Calculated properties

Measurements on SrMoO3 (Pm-3m) find a density of 6.12 g/cm³ (perovskite, from unit-cell volume). Measurements on SrMoO3 (Imma) find a Sommerfeld coefficient of 7.9 mJ/(mol K²) (roughly, from the heat capacity, on single crystals). Calculations on cubic SrMoO3 with DFT-r2SCAN yield an E above hull of 0.0 meV atom⁻¹, a crystal binding energy relative to isolated atoms of 5.83 eV per atom, a DOS at the Fermi level of 0.28 per eV per atom, an unenhanced Sommerfeld coefficient γ of 3.25 mJ/(mol K²) and a D_calc of 6.07 g/cc.

Calculations on TaSe2 in P-6m2, No. 187 with r2SCAN+rVV10 yield a CV at 50 K of 21.0 J/(mol K), a CV at 100 K of 47.7 J/(mol K), a CV at 200 K of 66.0 J/(mol K) and a CV at 298 K of 70.5 J/(mol K).